tetragonal Co3W (#139) | r2SCAN | L* (CIELAB colour) 81 | CIELAB a* 1 | b* -4 | C* value in CIELAB color space 4
triclinic trizinc divanadate (#2) | r²SCAN+U | bulk modulus K 77 GPa [measured: Zn3V2O8 (orthorhombic ambient phase, Cmce): bulk modulus 120 GPa (300 K, high-pressure synchrotron powder XRD)]
C7H6N4Zn (C2/c) | r²SCAN+rVV10 | vibrational contribution to the free energy at 50 K 197 meV per atom | vibrational contribution to the free energy at 100 K 196 meV per atom | vibrational contribution to the free energy at 200 K 191 meV per atom | vibrational contribution to the free energy at 298 K 182 meV per atom | vibrational contribution to the free energy at 600 K 136 meV per atom | vibrational contribution to the free energy at 1000 K 38 meV per atom
triclinic C10H12Cl2N4O2Zn (#2) | r²SCAN+rVV10 | mean Bader atomic volume of zinc 11.6 Å3 | mean Bader atomic volume of carbon 9.4 Å3 | mean Bader atomic volume of oxygen 15.1 Å3 | mean Bader atomic volume of nitrogen 15.1 Å3 | mean Bader atomic volume of hydrogen 5.2 Å3 | mean Bader atomic volume of chlorine 31.8 Å3
monoclinic AgCu3 (#12) | r2SCAN | plasma energy 8.48 eV | root mean square (RMS) electron velocity on the Fermi surface 11.4 ×10⁵ m/s | ρ·λ 7.94 ×10⁻¹⁶ Ω m² | minimum unscreened plasma frequency 8.21 eV | maximum Drude plasma frequency 8.68 eV | ρλ product along the best axis 7.56 ×10⁻¹⁶ Ω m²
GeSe (R-3m), at 600 K | r²SCAN+rVV10 | κL along a in a single 100 nm grain 3.1 W/mK | intragrain lattice thermal conductivity along b for a grain size of 100 nm 3.1 W/mK | grain-interior phonon thermal conductivity parallel to c at 100 nm grain size 0.35 W/mK
tetragonal Fe2LaRaO5 (#123) | r²SCAN+U | volume per atom 14.0 Å³ per atom
orthorhombic Hg4Se3S (#31) | r²SCAN+rVV10 | density ρ 7.91 g/cm3 | energy relative to the most stable decomposition products 34 meV per atom | cohesive energy Ec 1.97 eV per atom | electronic density of states at the Fermi level N(EF) 0.01 per eV per atom
PbC4N6 (Pnma) | r2SCAN | energy above the hull (EAH) 301 meV per atom | cohesive energy Ec 5.35 eV per atom | density ρ 3.45 g/cm3 | formation energy with SOC 0.326 eV per atom
monoclinic C11H9ClCuN9 (#11) | HSE06 | largest unsigned sphere-projected magnetic moment among copper sites 0.56 μB
trigonal Os3MnLi (#164) | r2SCAN | density ρ 14.61 g/cm3 | energy relative to the most stable decomposition products 80 meV per atom | cohesive energy Ec 5.80 eV per atom | electronic density of states at the Fermi level N(EF) 0.56 per eV per atom
orthorhombic ScNdTe3 (#63) | Boltzmann equation in r²SCAN+rVV10 (remark: without scattering by electrons) | κL anisotropy (max/min) at 300 K from the r²SCAN phonon BTE 2.15 | lowest directional κL at 300 K (r2SCAN, phonon BTE) 1.41 W/mK | direction-averaged lattice thermal conductivity κL at 300 K from dispersion-corrected r2SCAN 2.07 W/mK